{"formula": "C15H12Br2N2O3", "sg": "Cc", "xc": "HSE06", "theoretical smallest valence-to-conduction band separation at the same k-point [eV]": 3.27, "theoretical band gap in the presence of spin-orbit coupling [eV]": 3.18}
{"formula": "monoclinic InCuSeS", "sg": "Cc, No. 9", "xc": "HSE06", "theoretical smallest valence-to-conduction band separation at the same k-point [eV]": 1.01, "theoretical band gap in the presence of spin-orbit coupling [eV]": 0.97, "theoretical min. direct gap (incl. SOC) [eV]": 0.97, "observed": "InCuSeS (I-42d): band gap = 1.25 eV (powder, diffuse reflectance); InCuSeS (alloy, I-42d): band gap = 1.2 eV"}
{"formula": "triclinic V2ZnCaO6", "sg": "P-1, No. 2", "xc": "HSE06", "theoretical smallest valence-to-conduction band separation at the same k-point [eV]": 2.53}
{"formula": "Na2InAcF8", "sg": "P2/m", "xc": "HSE06", "theoretical smallest valence-to-conduction band separation at the same k-point [eV]": 6.85, "theoretical band gap in the presence of spin-orbit coupling [eV]": 6.79, "theoretical min. direct gap (incl. SOC) [eV]": 6.86}